Simulation summary

formula	symmetry	system	theory	result	experimental value
orthorhombic RbLuCuTe3	Cmcm	-	r²SCAN+rVV10	calculated band gap 0.00 eV	-
cubic ScNiAuIn	F-43m	-	r2SCAN meta-GGA	unscreened plasma energy of free electrons 5.45 eV; lowest plasmon 12.68 eV; plasmonic quality −ε1/ε2 at 633 nm 0.43; sunlight absorbed by an opaque piece 39 %; daylight through a 10 nm film 39 %; mean interband ε2 from 800 to 2500 nm 30	-
K2TlUCl8	P2/m	-	r²SCAN+U	sizes of spin moments (with spin-orbit coupling, U) 1.03 μB; net spin moment (with spin-orbit coupling) 0.93 μB per formula unit	-
rhombohedral InAl(BO3)2	R-3	-	a learned potential, Reuss's bound at 300 K, on a structure that the potential relaxed and DFT didn't	Reuss bulk modulus at 300 K by a learned potential 195.4 GPa	-
monoclinic CsKAgBr3	P2_1/m	-	r²SCAN+rVV10 shifted to the HSE06 gap	refractive index at long wavelengths 1.72; electronic permittivity 2.95; refractive index at 589 nm 1.75; birefringence at long wavelengths 0.017; birefringence at 589 nm 0.020; Abbe number 28	-
trigonal SrSnTeO6	P312	(11-20) face, 5.3 Å thick film	HISS+SOC	surface ionization energy 7.96 eV	-
rhombohedral Y2SSe2	R-3m	-	PET-OMAD-S+D3(BJ) (machine-learned potential)	volume 24.6 Å³ per atom	-
rhombohedral TlTmS2	R-3m	-	r²SCAN + SOC	undoped conductivity over relaxation time (a, 900 K) 0.00067 ×10¹⁸ per Ω m s; undoped conductivity over relaxation time (c, 900 K) 0.0015 ×10¹⁸ per Ω m s	-
Cr2AuC MAX phase	-	-	r2SCAN meta-GGA	energy above competing phases 98 meV/atom; states at Fermi level 0.87 per eV per atom	-
orthorhombic LaYGa2O6	Pmc2_1	-	HSE06 hybrid DFT	calculated band gap 5.44 eV	-
orthorhombic Fe7Mo3O18	Cmmm	-	r²SCAN+U	largest atomic moment 3.93 μB; magnetisation 0.14 T; lead of parallel spins over the best other order -195 meV per magnetic atom	-
orthorhombic Ca5Ga2N4	Cmce	-	r2SCAN meta-GGA	thermal expansion at 300 K (a) 11.6 ppm/K; thermal expansion at 300 K (b) 9.9 ppm/K; thermal expansion at 300 K (c) 10.8 ppm/K	-
orthorhombic Ba3ZnAl4	Pmmn	-	r2SCAN meta-GGA	field gradient Vzz (Zn) 5.89 ×10²¹ V/m²; field gradient's asymmetry (Zn) 0.92; quadrupole coupling size (Zn) 17.4 MHz; highest NQR line (Zn) 4.65 MHz	-
InGa3N4	P-43m	electrons	HSE06 + SOC	highest power factor over relaxation time (300 K) 1.6 ×10¹⁰ W/(m K² s); highest power factor over relaxation time (600 K) 4.5 ×10¹⁰ W/(m K² s); highest power factor over relaxation time (900 K) 8.0 ×10¹⁰ W/(m K² s)	-
Hf3Zr2MnGaSb2	Amm2	-	DFT (PBEsol)	volume 20.5 Å³ per atom	-
trigonal NiCuBi2	P-3m1	-	DFT (PBEsol)	lowest optical phonon at the zone centre (negative if imaginary) 82.07 cm⁻¹	-
cubic Ra2CeUO6	Fm-3m	-	HSE06 hybrid DFT	sizes of the largest moments within atomic spheres (Ce) 0.93 μB; sizes of the largest moments within atomic spheres (U) 0.88 μB	-
monoclinic MgSn2Cl6	C2/m	-	rVV10	hole mass (harmonic mean over directions) 1.707 m_e; shear modulus (Hill average) 8.58 GPa; Young's modulus (Hill average) 22.74 GPa; Poisson's ratio (Hill average) 0.325	-
tetragonal Au5CuBi	P4/mmm	Zn_{Cu} center, substituted fraction x = 1/4	DFT (PBEsol)	substitution energy -0.46 eV	-
tetragonal CdZnGe2P4	I-4	-	a model fitted to full electron-phonon transport (PBEsol, on bands fitted to HSE06's, with spin-orbit coupling)	best power factor with holes, as a mean over directions, by a model fitted to full matrix elements 25 μW/(cm K²)	-
monoclinic La3Zr2TaN6	C2/m	-	r2SCAN meta-GGA	electrons per atom (filled shells, La 5d) 1.7; band centre from the Fermi level (filled shells, La 5d) -2.89 eV; electrons per atom (filled shells, La 4f) 0.2; band centre from the Fermi level (filled shells, La 4f) -2.49 eV; electrons per atom (filled shells, Zr 4d) 2.1; band centre from the Fermi level (filled shells, Zr 4d) -4.01 eV	-
hexagonal Zr6BBi2	P-62m	-	r2SCAN meta-GGA	colour CIELAB (L*) 75; colour CIELAB (a*) 2; colour CIELAB (b*) 8; colour CIELAB (C*) 8	-
monoclinic Sn3Ge5Se2Te6	Cm	neutral V_{Se} center (next to 3 Ge and 3 Sn), 48-atom host supercell	M06-SX	calculated widest gap near the Fermi level 0.306 eV; calculated gap between filled and empty levels 0.306 eV	-
tetragonal Cu2CrTe4	I-42m	-	r²SCAN+rVV10	nearest neighbours (Cr–Te) 2.54 Å; nearest neighbours (Cu–Te) 2.54 Å	-
rhombohedral ZnGa2Al4	R-3m	-	r2SCAN meta-GGA	elastic constant (C11) 110 GPa; elastic constant (C12) 63.4 GPa; elastic constant (C13) 67.9 GPa; elastic constant (C33) 111 GPa; elastic constant (C44) 20.3 GPa; elastic constant (C14) -1.6 GPa	-
SrVTeO6	P312	-	r²SCAN shifted to the HSE06 gap	refractive index at long wavelengths 1.92; electronic permittivity 3.67; refractive index at 589 nm 1.97; birefringence at long wavelengths 0.134; birefringence at 589 nm 0.169; Abbe number 21	-
monoclinic Al5P4Sb	Cm	-	HSE06 hybrid DFT	calculated smallest direct gap 1.421 eV	-
Li3VO4	I-42m	-	r2SCAN meta-GGA	volume 10.5 Å³ per atom	Li3VO4 (Pmn21): volume 10.65 Å³/atom (diffraction)
La2ScInO6	C2/m	-	r2SCAN meta-GGA	mean electron mass 1.36 electron masses	-
monoclinic cerium(III) vanadate	P2/c	-	r2SCAN meta-GGA	volume 12.0 Å³ per atom	CeVO4 (I41/amd): volume 14.73 Å³/atom (diffraction)
tetragonal Ca2PtZn3Ge4	P-4m2	-	r2SCAN meta-GGA	mean interband ε2 from 800 to 2500 nm 30	-
tetragonal CrCo2ZnN	P4/mmm	-	r2SCAN meta-GGA	reflectance (450 nm) 42 %; reflectance (550 nm) 47 %; reflectance (633 nm) 55 %; reflectance (650 nm) 56 %	-